DFT results

Calculations on YRhCu2 in I4/mmm with DFT (r2SCAN) yield a ΔHf of -0.34 eV per atom.
Calculations on KNaAl2Sb8 in Pm with r2SCAN+rVV10 yield a ΔHf of -0.24 eV per atom.
Calculations on Nd2Zr2O7 in Fd-3m with PBE+D3 yield a ΔHf of -3.49 eV per atom. In experiments on Nd2Zr2O7 (Fd-3m), the formation enthalpy is -4122 kJ/mol (298 K).
With hybrid DFT (HSE06), we obtain for Tl2Sr12Zn25O39 in P1 (spin polarization neglected) a ΔHf of -1.80 eV per atom.
Calculations on LaCuSnSe3 in Pnma with DFT (r2SCAN) yield a ΔHf of -1.14 eV per atom.
With DFT (r2SCAN), we obtain for Ti5Bi2 in C2/m a ΔHf of -0.17 eV per atom.
Calculations on beta-GaS with MACE-MPA-0 (a learned potential that was trained on PBE), at its own relaxed structure and not DFT's yield a ΔHf of -0.66 eV per atom. Experiment gives GaS (P63/mmc) a formation enthalpy of -1.08 eV/atom (298 K).
Calculations on CaC2S2O6F6 in R-3 with r2SCAN+rVV10 yield a ΔHf of -1.87 eV per atom.
Calculations on SrTiInSi2 in P-1 with DFT (r2SCAN) yield a ΔHf of -0.55 eV per atom.
With PET-OMat-S (machine-learned potential), we obtain for Ag4Zn2Ga in Cmmm a ΔHf of 0.00 eV per atom.
With r2SCAN+rVV10, we obtain for MgZnTeSe in R3m a ΔHf of -0.97 eV per atom.
With DFT (r2SCAN), we obtain for ScMgGa2 in P4/mmm a ΔHf of -0.49 eV per atom.
With PET-OMAD-S (machine-learned potential), we obtain for CaY3Pt4Mg2 in C2 a ΔHf of -0.96 eV per atom.
Calculations on Pr7Ni2Si5 in Pnma with DFT (r2SCAN) yield a ΔHf of -0.71 eV per atom.
Calculations on BiSeI in Pnma with r2SCAN+rVV10 yield a ΔHf of -0.49 eV per atom. In experiments on BiSeI (Pnma), the formation enthalpy is -103 kJ/mol, or -0.355 eV per atom (at 298 K, by electromotive force measurements).
With DFT (r2SCAN), we obtain for TaNb12Sn3 in Pmmm a ΔHf of -0.20 eV per atom.
Calculations on NiAs-type BaO in P63/mmc with r2SCAN+rVV10 yield a ΔHf of -2.82 eV per atom. In experiments on BaO (NaCl type, Fm-3m), the formation enthalpy is -553.5 kJ/mol (298 K).
With r2SCAN+rVV10, we obtain for ordered Ba2Sb0.5P0.5 in P4/mmm a ΔHf of -1.05 eV per atom.
With r2SCAN+rVV10, we obtain for SrPbSn2Se4 in P2/m a ΔHf of -0.95 eV per atom.
With DFT (r2SCAN), we obtain for Sr2LuOsO6 in P21/c a ΔHf of -2.77 eV per atom.
Calculations on NaTmBr4 in P2/m with r2SCAN+rVV10 yield a ΔHf of -2.00 eV per atom.
Calculations on Cs2BH4 in P21/m with r2SCAN+rVV10 yield a ΔHf of -0.38 eV per atom.
With PET-OMat (a learned potential that was trained on PBE), at its own relaxed structure and not DFT's, we obtain for HoPt3 in Pm-3m a ΔHf of -1.04 eV per atom.
With DFT (r2SCAN), we obtain for Ca5Ir3S12 in P-62m a ΔHf of -1.26 eV per atom.